Compound & Symmetry & Case & Functional & Volume [Å³/atom] & measured \\
\hline
Au$_2$TiSi & #62 & - & r2SCAN & 16.7 & - \\
InGaAl₂N₃P & Pm, no. 6 & - & LDA & 13.6 & - \\
cassiterite (SnO$_2$) & - & +1.2% (110) biaxial strain & rigid-ion Morse (force field) & 12.2 & unstrained SnO2 (P42/mnm): volume 11.97 Å³/atom (diffraction) \\
CuCd$_2$GaTe$_4$ & #82 & - & HSE06 & 31.2 & - \\
MgSn4Se5 & R-3m & -0.5% biaxial strain in the (0001) plane & PET-OMat-S (machine-learned potential) & 26.4 & - \\
kosmochlor (NaCrSi$_2$O$_6$) & - & - & r²SCAN+U & 10.5 & volume 10.47 Å³/atom (diffraction) \\
Na$_{10}$CaSn$_{12}$ & #217 & - & r²SCAN+rVV10 & 30.1 & volume 30.42 Å³/atom (293 K, diffraction) \\
ScPt$_5$Ge & #123 & - & r2SCAN & 16.1 & - \\
Sr$_3$Zn$_4$Si$_2$ & #12 & pressurized to 6 GPa & r2SCAN & 21.7 & - \\
C$_{22}$H$_{14}$N$_2$ & #2 & - & r²SCAN+rVV10 & 10.5 & volume 11.31 Å³/atom (173 K, diffraction) \\
Cu$_3$AgPb$_2$Te$_6$ & #1 & uniaxial [001] strain of +3% & r2SCAN & 31.2 & - \\
monoclinic CoGe & C2/m & - & r2SCAN & 13.0 & - \\